DFT results

formula, symmetry, case, lab value, theory, remark, highest optical phonon frequency at Γ [1/cm]
NaInS₂, No. 164, -, "NaInS2 (rhombohedral layered, R-3m): highest zone-centre phonon 293 cm⁻¹ (film, 300 K, Raman)", WC, without LO-TO splitting, 281
NiAuF₆, No. 148, -, -, r2SCAN+U, without LO-TO splitting, 570
1T'-TaTe₂, No. 12, -, -, r2SCAN+rVV10, has imaginary modes; without LO-TO splitting, 229
Co₄Ni₃Ir, No. 10, -, -, SevenNet-l3i5 (machine-learned potential), without LO-TO splitting, 318
ordered LiMg₀.₅Zn₀.₅Bi, No. 115, on the lattice of Li2MgZnSb2, -, HSE, without LO-TO splitting, 355
MgTi₂O₅, No. 63, -, "highest zone-centre phonon 784 cm⁻¹ (at room temperature, by Raman spectroscopy, on a powder)", GGA-PBEsol, without LO-TO splitting, 974
3R-WS₂, No. 160, -, "WS2 (P63/mmc): highest zone-centre phonon 438.3 cm⁻¹ (powder, 300 K, infrared reflectance)", r2SCAN+rVV10, without LO-TO splitting, 438
BiInS₃, No. 62, -, -, r2SCAN+rVV10, without LO-TO splitting, 326